First-principles data

Fe2B3O7(OH) (Fmm2)
functional: r2SCAN+U
largest atomic moment: 3.96 μB
magnetisation: 0.00 T
lead of parallel spins over the best other order: -41.9 meV per magnetic atom

RhPdBe2 intermetallic (Cmmm, No. 65)
functional: r2SCAN meta-GGA
plasma energy in r2SCAN: 6.25 eV
resistivity at 300 K of a square wire 8 nm wide in r2SCAN: 18.8 μΩ cm
phonon-limited resistivity at 77 K by Ziman's formula in r2SCAN: 0.51 μΩ cm
rise of the phonon-limited resistivity with temperature at 300 K in r2SCAN: 0.42 % per K
Drude lifetime of the electrons at 300 K in r2SCAN: 25.7 fs
ratio of the highest to the lowest resistivity by direction in r2SCAN: 1.1

Nb2Ta2TiHfC6 (P3m1, No. 156), 1 + 1 superlattice
functional: DFT (PBEsol)
density of states within about 0.4 eV of the Fermi level: 0.305 states/eV per atom

hexagonal diamond Si (P63/mmc), at 8 GPa
functional: revPBE
mean electron mass: 0.27 m_e
observed: Si (phase not stated) at ambient pressure: electron mass 0.19 m_e (lowest value of the anisotropic mass)

Mo3SeS5 (Cm, No. 8), free-standing 2D crystal, 1 layer
functional: PBE+D3(BJ)
cleavage energy: 0.5 J/m2

TiV4B4P3 (P-6m2)
functional: r2SCAN+rVV10
density: 5.10 g/cm³
energy above competing phases: 18 meV/atom
cohesive energy: 5.96 eV/atom
states at Fermi level: 0.31 per eV per atom

hole in corundum-structured Al2O3 under strains of −2% and −2%
functional: HSE with exact exchange tuned to Koopmans' condition for each design
self-trapping energy: 0.623 eV
hopping barrier: 0.121 eV
optical depth: 2.37 eV
energy left once the hole has gone: 0.000 eV

(111)-oriented L12 Fe3Ge surface, 6.2 Å film
functional: DFT (PBE)
remark: doubtful
density of states within about 0.2 eV of the Fermi level: 0.637 states/eV per atom
spin polarisation near the Fermi level: -23.40 %

potassium palladium selenide (K2PdSe2) (Immm, No. 71)
functional: HSE06 hybrid DFT
calculated least direct gap: 2.37 eV

BiSb3SeTe5 (Cm), neutral Sb-on-Te antisite (site 2 of 5), 30-atom cell, from the pure elements
functional: PBE+D3(BJ)
defect formation energy: 0.7 eV

cubic cesium palladium(IV) bromide
functional: r2SCAN meta-GGA
energy of formation: -1.2 eV/atom

Mn3CuAg intermetallic (P4/nmm, No. 129)
functional: r2SCAN meta-GGA
energy of formation: 0.0 eV/atom

20 µm of 3C-C, doped to 4e15 cm⁻³
functional: PBE bands corrected to HSE06 with PBE electron-phonon scattering, in energy-diffusion and device equations
breakdown voltage: 2760 V

titanium orthosilicate (I-4m2, No. 119)
functional: DFT (PBE)
energy of formation: -2.9 eV/atom

LiIrH8 (P42/n)
functional: r2SCAN meta-GGA
density: 3.93 g/cm³
energy above competing phases: 76 meV/atom
cohesive energy: 2.84 eV/atom

barium copper oxide (BaCu2O4) (Cmmm, No. 65)
functional: r2SCAN meta-GGA
density: 4.98 g/cm³
energy above competing phases: -69 meV/atom
cohesive energy: 4.47 eV/atom

LiNiF3 (R3c)
functional: r2SCAN meta-GGA
energy of formation: -2.6 eV/atom

GeOS (Cmc2_1, No. 36)
functional: r2SCAN+rVV10
volume: 19 Å³/atom

AlCu2BSe4 (I-4, No. 82)
functional: r2SCAN meta-GGA
density: 5.20 g/cm³
energy above competing phases: 34 meV/atom
cohesive energy: 3.92 eV/atom

Ag3AsSe3 (R3c, No. 161)
functional: DFT (PBE)
calculated band gap: 0.8 eV

Hg2AgTe2I (Cmc2_1, No. 36)
functional: r2SCAN with spin-orbit coupling
Rashba coefficient of the conduction edge in r2SCAN: 0.34 eV Å
share of the conduction edge's spins on one axis in r2SCAN: 58 %
overall share of the conduction edge's spins on one axis in r2SCAN: 58 %
valley splitting of the valence edge in r2SCAN: 0.000 meV

BaC6 (R-3m)
functional: r2SCAN meta-GGA
bulk modulus: 145 GPa

GaSb containing 10^20.12 Zn atoms/cm³, grown at 695 °C and anion richness 0.9 (0 = anion-poor, 1 = anion-rich)
functional: HSE (33% exact exchange) defect energies in mass action
remark: in holes, at the solubility limit
log10 of the doping limit per cm³: 20.51

zinc monoxide
functional: PET-OMat-S (machine-learned potential)
volume: 12 Å³/atom
observed: volume 11.90 Å³/atom (293 K, diffraction)